formula; space group; method; result; observed
LiCrSi2O6; P21/c; HSE; sizes of the largest moments within atomic spheres (Cr) 2.41 μB; ordered moment = 2.06 μB (monoclinic pyroxene, low-temperature, powder, for Cr, neutron diffraction)
Na2FeH2F8; C2/m; HSE; "sizes of the largest moments within atomic spheres (Fe) 3.28 μB; sizes of the largest moments within atomic spheres (F) 0.10 μB"; -
KNa2CuF8; P-1; HSE; "sizes of the largest moments within atomic spheres (Cu) 0.55 μB; sizes of the largest moments within atomic spheres (F) 0.48 μB"; -
Mn3Cr(PO4)4; Pm; HSE; "sizes of the largest moments within atomic spheres (Mn) 3.29 μB; sizes of the largest moments within atomic spheres (Cr) 2.41 μB"; -
Y2FePuO8; Cmmm; HSE; "sizes of the largest moments within atomic spheres (Fe) 3.91 μB; sizes of the largest moments within atomic spheres (Pu) 1.37 μB; sizes of the largest moments within atomic spheres (O) 0.13 μB"; -
HgFeCl2; C2/m; HSE; "sizes of the largest moments within atomic spheres (Fe) 3.61 μB; sizes of the largest moments within atomic spheres (Cl) 0.10 μB"; -
gaspéite (nickel carbonate); -; HSE; sizes of the largest moments within atomic spheres (Ni) 1.74 μB; ordered moment = 1.9 μB (for Ni, at 4.5 K, by neutron diffraction, on a powder)
Zr3SBr7; P3m1; HSE; sizes of the largest moments within atomic spheres (Zr) 0.48 μB; -